DFT results

Compound; Space group; System; experiment; Functional; Result
InGaAl2P4; P3m1; P3m1 order with 20% unlike pairs; -; PBEsol; "lattice parameter along the a axis 3.923 Å; cell length c 12.93 Å; volumetric mass density 3.492 g/cm3; average nearest-neighbour interatomic distance 2.385 Å"
L12 AuCu3; Pm-3m; under an applied pressure of 12 GPa; AuCu3 (L1_2, Pm-3m) at ambient pressure: a = 3.75 Å; PBEsol; "lattice parameter along the a axis 3.637 Å; volumetric mass density 13.38 g/cm3; average nearest-neighbour interatomic distance 2.572 Å; minimum first-shell coordination distance d_min of Cu 2.572 Å; longest Cu bond length in the first coordination shell 2.572 Å; ΔV/V0 -5.692 %"
2H-AlP; -; -; AlP (cubic, F-43m): density 2.4 g/cm³ (300 K); PBEsol; "lattice parameter along the a axis 3.862 Å; cell length c 6.340 Å; volumetric mass density 2.351 g/cm3; average nearest-neighbour interatomic distance 2.367 Å; average distance d_avg from P to the 4 nearest atoms 2.369 Å"
rutile SnO2; -; (001) plane strained biaxially by +0.75%; "unstrained SnO2 (P42/mnm): a = 4.74, c = 3.187 Å (powder, room-temperature XRD); unstrained SnO2 (tetragonal, P42/mnm): density 6.85 g/cm³ (298 K)"; PBEsol; "lattice parameter along the a axis 4.806 Å; cell length c 3.197 Å; volumetric mass density 6.778 g/cm3; average nearest-neighbour interatomic distance 2.071 Å; minimum first-shell coordination distance d_min of O 2.071 Å; longest O bond length in the first coordination shell 2.082 Å"